First-principles data

FeSi2 in Fm-3m, +1.5% biaxial strain in the (111) plane by PBEsol+DMFT -> electronic heat capacity coefficient γ 9.378 mJ/(mol K²)
CoMn2SiO4 in Cm by r2SCAN+U -> isochoric heat capacity (50 K) 29.6 J/(mol K), isochoric heat capacity (100 K) 73.6 J/(mol K), isochoric heat capacity (200 K) 125.6 J/(mol K), isochoric heat capacity (298 K) 152.8 J/(mol K), isochoric heat capacity (600 K) 183.2 J/(mol K), isochoric heat capacity (1000 K) 192.8 J/(mol K)
La2Mn2CGe2 in C2/m by PBEsol+DMFT -> electronic heat capacity coefficient γ 20.342 mJ/(mol K²)
Y6Ag2Zn in Immm by r²SCAN -> energy above hull 58 meV/atom, cohesive energy 3.73 eV/atom, states at Fermi level 0.94 per eV per atom, unenhanced Sommerfeld coefficient 19.98 mJ/(mol K²), density 5.52 g/cm³
Rb2NaRhH6 in P-3m1 by r²SCAN -> vibrational entropy (50 K) 38 J/(mol K), vibrational entropy (100 K) 87 J/(mol K), vibrational entropy (200 K) 154 J/(mol K), vibrational entropy (298 K) 204 J/(mol K), vibrational entropy (600 K) 320 J/(mol K), vibrational entropy (1000 K) 426 J/(mol K)
VMn2Ga5 in I4/mmm by r²SCAN -> energy above hull 81 meV/atom, cohesive energy 3.34 eV/atom, states at Fermi level 0.41 per eV per atom, unenhanced Sommerfeld coefficient 7.68 mJ/(mol K²), density 7.32 g/cm³
La7Pd3 in P63mc by r2SCAN with the coupling to phonons -> Sommerfeld coefficient γ in r2SCAN, with any correction for spin-orbit coupling 39.87 mJ/(mol K²); vs lab value: Sommerfeld coefficient 50.2 mJ/(mol K²) (above 1.45 K, from the normal-state heat capacity, on a polycrystal)
Mo2P3 in P-6m2 by PBEsol+DMFT -> electronic heat capacity coefficient γ 2.830 mJ/(mol K²)